Crystal; Symmetry; Case; Functional; Remark; Result; expt.
cubic Rb2GeBr6; Fm-3m, No. 225; -; the Bethe-Salpeter equation (on r2SCAN's bands); -; "binding energy of the lowest singlet exciton by the Bethe-Salpeter equation 0.523 eV; separation of the lowest singlet from the first that isn't dark 440 meV; height of the lowest singlet exciton above the lowest triplet 146.4 meV"; -
tetragonal AgCoZr4; P4/mmm, No. 123; -; r²SCAN; metallic, and in good metals electrons carry most of the heat; "bulk over shear modulus 2.11; longitudinal sound speed 4.96 km/s; transverse sound speed 2.67 km/s; mean sound speed 2.98 km/s; Debye temperature 327 K; minimum lattice thermal conductivity 0.78 W/(m K)"; -
Zr2RhIr; Cmcm; -; r²SCAN; -; "field gradient Vzz (Rh) -7.94 ×10²¹ V/m²; field gradient's asymmetry (Rh) 0.74"; -
cubic Laves phase Mn2U; -; -; r²SCAN; -; "interband ε2 (3 eV) 20; interband ε2 (5 eV) 9.6"; -
a-Zr–Hf–O–N (18.4 at.% Zr, 16.3 at.% Hf, 56.8 at.% O and 8.5 at.% N); -; -; r²SCAN; a learned potential made the glass; static dielectric constant 23.5; -
FeSi-type OsSi; P213; -; r2SCANh; -; calculated band gap 1.10 eV; band gap = 0.34 eV (cubic FeSi type, 300 K)
cubic Cr4GeTe8 (110); F-43m, No. 216; terminated by Te (out of CrTe2), with CrTe (out of CrTe2) and Cr2GeTe4 beneath; r2SCAN+rVV10; -; tensile surface stress averaged over directions 0.7 N/m; -
tetragonal ordered Hf0.5Ti0.5Ir; P4/mmm, No. 123; superlattice, 1/1 stacking; HSE06; -; calculated band gap 0.00 eV; -
monoclinic BFO (BiFeO3); C2/c, No. 15; -; r2SCAN+U; -; "log moment slope with log volume 0.11; hydrostatic bulk modulus 116 GPa"; BiFeO3 (R3c): bulk modulus = 100 GPa (powder, synchrotron XRD in a diamond anvil cell at room temperature)
Mg7Si2O8(OH)6; P63; at 300 K; r²SCAN; -; "lattice thermal conductivity within one 100 nm grain (a) 3.5 W/(m K); lattice thermal conductivity within one 100 nm grain (b) 3.5 W/(m K); lattice thermal conductivity within one 100 nm grain (c) 4.0 W/(m K)"; -
tetragonal SnEuP; P4/nmm, No. 129; -; r2SCAN+rVV10; -; volume 26.0 Å³ per atom; volume = 26.73 Å³/atom (diffraction)
NiAs-type titanium(II) selenide; -; -; r²SCAN; -; "percent change of axes for 1 percent of volume (a) 0.47; percent change of axes for 1 percent of volume (c) 0.07"; -
orthorhombic Hf3Sc; Pmm2, No. 25; -; r²SCAN; -; "absorption of a small sphere in water (400 to 700 nm) 12 μm²/μm³; absorption of a small sphere in water (700 to 1350 nm) 5.4 μm²/μm³"; -
CuAu(101)–ScN(001) interface; -; -; r2SCAN+rVV10; -; spacing 2.43 Å; -
SrY2O4(001) [Pnma]/ThCu2P2(0001) [P-3m1]; -; -; r2SCAN+rVV10 with HSE06 band edges; -; "valence offset (film less substrate) -2.22 eV; conduction offset (film less substrate) 2.73 eV"; -
tetragonal Ir4NiY5; P4/mmm, No. 123; -; r²SCAN; -; bulk modulus 126 GPa; -